Computed values

Compound	Space group	Method	Remark	Formation enthalpy [eV per atom]	measured
CaSb3	P-1	r2SCAN+rVV10	-	-0.53	-
NiO4Pt	Cmmm	r2SCAN+U	-	-0.74	-
Al6CuPt3Ti2	Cmmm	vdW-DF-C09	-	-0.66	-
BaNb5O15Sr4	P4/mmm	DFT-r2SCAN	-	-3.10	-
La2Gd4O9	C2/m	DFT-HSE06	-	-3.52	-
Cs4P2Se9	C2/c	r2SCAN+rVV10	-	-0.84	-
FNi2O4V	P2_1/c	r2SCAN+U	-	-1.94	-
NaCoC4O4	I-4m2	DFT-r2SCAN	-	-0.83	-
Pb5Se6Sn	P4/mmm	DFT-HSE06	-	-0.57	-
HfO3V	Pnma	r2SCAN+U	-	-2.99	-
D022 Pd3Ta	-	SCAN	-	-0.50	formation enthalpy = -144.4 kJ/mol, or -0.3742 eV/atom (direct synthesis calorimetry at 1473 K)
GaO6PrTe	P-31c	DFT-r2SCAN	-	-2.20	-
CuNi4Se5	Pmma	r2SCAN+rVV10	-	-0.32	-
Mg2PtSr	Cmcm	r2SCAN+SOC	doubtful: it includes the strain energy of another functional's geometry	-0.62	-
Mg4TeSe2S	P-4m2	r2SCAN+rVV10	-	-1.37	-
Li11TiAs5	Cm	DFT-r2SCAN	-	-0.83	-
TaTi2Zr	Fm-3m	DFT-r2SCAN	-	0.15	-
AlInTe2	I222	DFT-PBEsol	-	-0.19	-
GeTi3	I4/mmm	DFT-r2SCAN	-	-0.42	-
GeNi6Ta	P4/mmm	PET-OMat-S (machine-learned potential)	-	-0.31	-
Hg8S6TeSe	Pm	MACE-MPA-0 (machine-learned potential)	-	-0.14	-
CdS3Zn2	Cmc2_1	DFT-r2SCAN	-	-0.92	-
GeO8SrTa2	C2/m	DFT-r2SCAN	-	-2.73	-
CuIn3IrTi3	P-6	DFT-PBEsol	-	-0.36	-
CdZn4Se5	P3m1	DFT-r2SCAN	-	-0.81	-
Al3BrHg3I2S3	P31m	optB88-vdW	-	-0.91	-
Heusler GaNi2Zr	Fm-3m	rev-vdW-DF2	-	-0.57	-
Be4N6NbV	P1	DFT-r2SCAN	-	-1.09	-
Cs3HTe	Pm-3m	r2SCAN+rVV10	-	-0.90	-
OsSeTe	P2_1/c	r2SCAN+rVV10	-	-0.12	-
MoO12Sc6	R-3	DFT (LDA)	doubtful: it includes the strain energy of another functional's geometry	-3.64	-
Ge2PbSi5	Cm	vdW-DF3-opt2	-	0.16	-